Calculations on a (105)-oriented surface of orthorhombic ordered MgSe0.8S0.2 (Immm) (terminated by Mg5Se4S over Mg5Se4S, from the bulk band edges) with r²SCAN yield a surface EA of 2.70 eV.
Calculations on tetragonal IrMoZr2 (P4/mmm) with r²SCAN yield a size of the Mo NMR quadrupolar coupling CQ of 2.85 MHz and a highest NQR transition frequency for Mo of 0.854 MHz.
Calculations on tetragonal Ga6RhY (P4/mmm) with r²SCAN yield an ε2^inter(0.5 eV) of 64, an ε2^inter(0.75 eV) of 52, an ε2^inter(1 eV) of 37, an ε2^inter(1.25 eV) of 25, an ε2^inter(1.5 eV) of 24 and an ε2^inter(2 eV) of 25.
Calculations on orthorhombic Np2K3O5F2 (Cmcm) with r2SCAN+U yield a saturation magnetic polarisation Js of 0.055 T.
With r2SCAN+rVV10, we obtain for hexagonal Ba3AsP2 (P-62m) an atomic volume of 34.0 Å^3/atom.
Calculations on the (001) surface of CuPSe (Pnma) (8.0 Å film) with r2SCAN+SOC yield an electronic DOS in a window of about ±0.2 eV centered on the Fermi energy of 0.554 states/eV per atom.
With r²SCAN, we obtain for tetragonal Ag2ScMg (P4/mmm) an electronic DOS in a window of about ±0.2 eV centered on the Fermi energy of 0.543 states/eV per atom, a Fermi velocity averaged over the Fermi surface of 6.090 10⁵ m/s, a Hill shear modulus of 30.89 GPa, a Young's modulus (Voigt–Reuss–Hill average) of 81.55 GPa, a C11 of 94.16 GPa and a C12 of 63.21 GPa.
Calculations on trigonal Be2N3H3B2F4 (P3) with HSE06 yield a valence-band Nv*K* at the HSE06 level of 2.1, a smallest eigenvalue of the HSE06 hole effective mass tensor of 0.68 m0, a smallest HSE06-calculated vertical energy distance from the hole band to the next band near the VB edge of 1.08 eV, an assured hole Fermi surface complexity factor (HSE06) of 2.1 and an assured HSE06 hole DOS effective mass of 1.69 m0.
Calculations on rhombohedral Li2SiTeO6 (R3) with r²SCAN yield an atomic volume of 9.8 Å^3/atom.
Calculations on cubic RhCa8 (Fm-3m) with GGA-PBEsol yield a B0 of 20 GPa.
With r2SCAN+rVV10 with HSE06 band edges, we obtain for CuAl2(110)/Si2CN4(100) (remark: this method failed a lab check: a barrier's change between two metals on one substrate) an n-type barrier height of 2.82 eV and a p-type barrier height of 2.94 eV.
Calculations on CdTe(110) on a Cu2S(100) substrate with r2SCAN+rVV10 with HSE06 band edges yield a ΔEv (CdTe relative to Cu2S) of 0.237 eV and a ΔEc (CdTe relative to Cu2S) of 0.211 eV.
With r2SCAN+U, we obtain for triclinic Fe3Na7O8 (P-1) an elastic constant C11 of 107 GPa, an elastic constant C12 of 38.7 GPa, an elastic constant C13 of 28.5 GPa, an elastic constant C22 of 107 GPa, an elastic constant C23 of 43.6 GPa and an elastic constant C33 of 94.0 GPa.
Calculations on trigonal PdCo9Fe2 (P3m1) (+2% uniaxial strain along [0001]) with MS-PBEl yield an electronic DOS in a window of about ±0.4 eV centered on the Fermi energy of 0.755 states/eV per atom, a spin polarisation in the vicinity of the Fermi level of -58.94 % and a maximum atom-resolved spin moment of 2.735 Bohr magnetons.
With r²SCAN, we obtain for LaYNi2B2N2 (P4mm) a reflectivity at 450 nm of 32 %, a reflectivity at 550 nm of 35 %, a reflectivity at 633 nm of 34 % and a reflectivity at 650 nm of 33 %.
Calculations on Sc3Ga3Al (C2/m) with r²SCAN (remark: metallic, and in good metals electrons carry most of the heat) yield a Pugh's ratio B/G of 1.60, a longitudinal speed of sound of 5.87 km s⁻¹, a vt of 3.43 km s⁻¹, a Debye-averaged speed of sound of 3.81 km s⁻¹, a TD of 424 K and a lower limit of lattice thermal conductivity of 0.99 W m⁻¹ K⁻¹.
With OFR2, we obtain for orthorhombic InAuNiPd (Pmmm) an E_form of -0.26 eV/atom.
Calculations on BaNbVO6 (P3) with r²SCAN yield an energy separation between the two highest valence bands of 0.13 eV.
With DD-RSH-CAM, we obtain for tetragonal Al2GeSe (I-42d) (+3% biaxial strain in the (001) plane, other dimensions held) a theoretical smallest direct gap of 1.849 eV.
Calculations on orthorhombic Ti5Ge2As2 (Cmce) with r²SCAN yield an ε2^inter(0.5 eV) of 75, an ε2^inter(0.75 eV) of 48, an ε2^inter(1 eV) of 35, an ε2^inter(1.25 eV) of 26, an ε2^inter(1.5 eV) of 21 and an ε2^inter(2 eV) of 14.
Calculations on orthorhombic TiFeF6 (Immm) with r2SCAN+U yield a distance to the convex hull of 7 meV atom⁻¹ and a crystallographic density Dx of 2.98 g cm⁻³.
Calculations on Na3U4O12 (R-3) with HSE06 yield a theoretical electronic band gap of 2.91 eV.
With r2SCAN + SOC, we obtain for holes in Ba3CdTa2O9 (P-3m1) a thermoelectric power at 900 K and a carrier density of 1e+18 cm⁻³ of 861 uV/K, a thermoelectric power at 900 K and a carrier density of 1e+19 cm⁻³ of 663 uV/K, a thermoelectric power at 900 K and a carrier density of 1e+20 cm⁻³ of 465 uV/K and a thermoelectric power at 900 K and a carrier density of 1e+21 cm⁻³ of 268 uV/K.
With SevenNet-0 (machine-learned potential), we obtain for monoclinic ordered Ba2SbAs0.5P0.5Sn (Pm) (1 + 1 superlattice) a B0 of 25 GPa.
Calculations on monoclinic W2SmTlO8 (C2/c) (at 600 K) with r²SCAN yield a lattice contribution to the thermal conductivity parallel to a of 1.3 W m⁻¹ K⁻¹, a lattice contribution to the b-axis thermal conductivity of 0.91 W m⁻¹ K⁻¹ and a κL along c of 1.5 W m⁻¹ K⁻¹.
With r²SCAN, we obtain for MgCuAl2 (Cmcm) a ρ (I ∥ a) at room temperature of 5.7 uOhm cm, a b-axis resistivity at room temperature of 8.9 uOhm cm and a resistivity ρc at room temperature of 5.3 uOhm cm.
With OFR2, we obtain for rhombohedral BiIn5Au6 (R32) (+4.5% uniaxial strain along [1-100], other dimensions held) an electronic DOS in a window of about ±0.4 eV centered on the Fermi energy of 0.396 states/eV per atom.
With r2SCAN + SOC, we obtain for Na2BaH4 (Cmcm) a valence-band spin splitting of 0.00 meV, an α (VB spin splitting) of 0.00 eV Å, a magnitude of the conduction-band spin splitting of 0.00 meV and a conduction-band spin-splitting coefficient α of 0.00 eV Å.
With r²SCAN, we obtain for tetragonal silicon disulfide a lattice constant a of 5.554 Å, a c lattice constant of 8.696 Å, a crystallographic density Dx of 2.283 g cm⁻³, an average distance from each atom to its closest neighbor of 2.138 Å, a minimum first-shell coordination distance d_min of S of 2.138 Å and a longest S bond length in the first coordination shell of 2.138 Å. Measurements on SiS2 (I-42d) find a = 5.42, c = 8.718 Å (X-ray diffraction). Measurements on SiS2 (orthorhombic, Ibam) find a density of 2.02 g/cm³.
Calculations on monoclinic PuY2Tl3S6 (C2/m) with r2SCAN+rVV10 shifted to the HSE06 gap yield a refractive index in the long-wavelength limit of 2.48, an electronic part of the relative permittivity (εel) of 6.14, a refractive index at 589 nm of 2.62, a birefringence Δn at long wavelengths of 0.023, a birefringence Δn at 589 nm of 0.019 and a direct absorption onset at α = 1 μm⁻¹ of 2.65 eV.
With r²SCAN, we obtain for Ni5Cu4Sn2Sb (P3m1) a theoretical electronic band gap of 0.00 eV.
With r2SCAN+rVV10, we obtain for a chemically disordered alloy of Al0.889In0.111As (F-43m) an E_form of -0.58 eV/atom.